Calculated properties

Nb6MoCr (I4/mmm) by r²SCAN => volume 17 Å³ per atom
BeZnSiGeAs4 (C2), C2 configuration by r²SCAN => volume 21 Å³ per atom
Hf2ZnAl (P4/mmm) by GGA-PBEsol => volume 18 Å³ per atom
Mn9Te8 (P1) by r2SCAN+rVV10 => volume 25 Å³ per atom
InSb, under biaxial strain of +1.6% in the (110) plane by HSE => volume 36 Å³ per atom; vs experiment: unstrained InSb (F-43m): volume = 33.98 Å³/atom (diffraction)
Sr2LaNbO6 (R-3) by r²SCAN => volume 15 Å³ per atom
SrNiP6 (C2/m) by SOGGA => volume 18 Å³ per atom
weberite-type La3TaO7 (Cmcm), uniaxial strain ε = -1% along [010] by r²SCAN => volume 15 Å³ per atom